Values from experiment

- CaAl2Si2O8 (P-1, Z = 4, diffraction): volume of the unit cell (lab-measured) 669.5 Å³
- NaBeAs (Ni2In type, P63/mmc, 6 atoms per cell, X-ray diffraction): volume of the unit cell (lab-measured) 113.1 Å³
- LiHoF4 (scheelite, I41/a, Z = 4): volume of the unit cell (lab-measured) 287.6 Å³
- Gd3Fe5O12 (garnet, Ia-3d, 160 atoms per cell, powder, glycine/nitrate ratio 1, X-ray diffraction): volume of the unit cell (lab-measured) 1936 Å³